Crystal	Space group	System	Method	Remark	Result	expt.
NbO6ScSr2	R-3, #148	-	DFT-r2SCAN	-	lowest optical phonon frequency at Γ (imaginary shown as negative) -31.66 cm-1; mean electronic dielectric constant ε∞ 4.507; static refractive index n(0) averaged over directions 2.123; birefringence (ne − no) -0.019	-
cubic double perovskite AlO6Sr2Ta	-	-	DFT-HSE06	-	unit-cell parameter a 7.784 Å; crystal density 6.747 g/cm³; avg. NN distance rNN 2.089 Å	a = 7.795 Å (polycrystal)
CaGeMg3N4	Cm, #8	Al-for-Ge substitution	DFT-HSE06	-	(−1/0) CTL above the VBM 0.09 eV; (−1/0) CTL below the CBM 2.24 eV	-
FeRuZn6	Cmcm	-	HSE12s	not the ground state	mean density of states in a window of roughly ±0.4 eV centred on EF 0.264 states/eV per atom; spin polarization ratio near the Fermi energy 9.11 %; maximum local spin moment 3.049 μ_B	-
BaNiN3	C2/m	holes	r2SCAN + spin-orbit coupling	The undoped crystal's own electrons and holes change the coefficient by 10 μV/K or more up to 10¹⁹ per cm³ at 600 K and up to 10²⁰ at 900 K, and the second set's often at heavier doping and lower temperature too. Those values, of which some even have their sign reversed, hang on the gap, and on giving electrons and holes the same relaxation time. r2SCAN usually makes a gap too narrow. HSE06 gives these bands a gap of 1.66 eV; The holes are so heavy that they may hop rather than move in bands, which the calculation assumes	maximum power factor divided by relaxation time at 300 K 11 ×10¹⁰ W/(m K² s); maximum power factor divided by relaxation time at 600 K 10 ×10¹⁰ W/(m K² s); maximum power factor divided by relaxation time at 900 K 9.2 ×10¹⁰ W/(m K² s)	-
CrGa3Rh4	R-3m, #166	-	DFT-r2SCAN	-	bulk modulus 206 GPa	-
Ca2OP2Sr2	I4/mmm, #139	(103) face, terminated by a half layer of Sr2Ca, with P beneath	DFT-r2SCAN	-	lowest empty surface level below the bottom of the conduction band 0.88 eV; mean in-plane tensile surface stress 0.1 N/m	-
Cl6CoHgK	C2, #5	-	r2SCAN+U+rVV10	-	V/N 30.1 Å^3/atom	-
perovskite BiInO3	Pna2_1, #33	In vacancy, Δμ at the growth limit of lowest defect ΔHf	r2SCAN with HSE06 band edges	-	formation energy (charge +3, Fermi level at VBM) 1.76 eV; formation energy (charge -3, Fermi level at VBM) 6.86 eV	-
Ba2IO4P	P2_1/c, #14	-	DFT-r2SCAN	-	formation energy from the elements -2.98 eV atom⁻¹	-
β-Al0.5In0.25Ga1.25O3/β-Ga2O3 on a (001) β-Ga2O3 substrate	-	-	a dielectric-dependent hybrid + spin-orbit coupling	this method failed a lab check: barrier for holes	valence band offset Ev(β-Al0.5In0.25Ga1.25O3) − Ev(β-Ga2O3) 0.0669 eV	-
cubic NiO	-	(100) face, slab: large	the study of adsorption in HSE06+D4 (starting from r2SCAN's structures)	-	adsorption energy E_ads of OH calculated using HSE06 with the D4 dispersion correction 1.828 eV	-